Formula, Symmetry, Case, Functional, Remark, Result, measured
Sr2SnS3F2, Pnma, -, rVV10, -, a-axis lattice constant 5.988 Å; unit cell dimension b 19.073 Å; cell length c 5.966 Å, "a = 5.936, b = 18.842, c = 5.949 Å (diffraction, on the paper's own axes)"
GeBiSbTe4, Pm, "free-standing 2D crystal, 1 layer thick", r²SCAN+rVV10, doubtful, valence band maximum below the vacuum level 5.31 eV, -
CuNiV4O12, C2, "(010) surface, ending in 2 O over CuV2O2 and, on the other side, ending in 2 O over 2 V", r²SCAN+U, -, averaged surface energy E_surf 0.55 J/m^2; azimuthally averaged mean surface stress (tensile > 0) -0.7 N/m, -
MnHP2O7 (manganese(III) hydrogen pyrophosphate), P21/c, -, r²SCAN+U, -, C44 43.3 GPa; C55 32.7 GPa; C66 37.5 GPa; C15 -4.2 GPa; C25 3.4 GPa; C35 -1.5 GPa, -
Ga3Zr2Mg3, Pmmm, -, r2SCAN meta-GGA, -, ratio of absorption cross-section to particle volume for a small sphere suspended in water at wavelengths of 400 to 700 nm 14 μm²/μm³; ratio of absorption cross-section to particle volume for a small sphere suspended in water at wavelengths of 700 to 1350 nm 5.5 μm²/μm³, -
Na3Bi2ScO6, C2/m, -, r2SCAN meta-GGA, -, conduction-band effective mass at 3° from the a axis 0.92 m_e; b-axis electron effective mass 0.94 m_e; electron effective mass me* at 3° from the (001) normal 4.1 m_e, -
Pnma YScO3(001) on Fm-3m Au(110), -, -, r²SCAN+rVV10, this method missed its lab check, static dielectric constant κ of the film's parent bulk crystal perpendicular to the interface 23.9; bulk high-frequency dielectric constant of the film material along the film normal 4.44, -
Sn3Ag2Ca2, Cmcm, -, r2SCAN meta-GGA, -, CIE 1976 lightness 76; redness (a*) -2; yellowness (b*) -2; chroma (C*ab) 2, -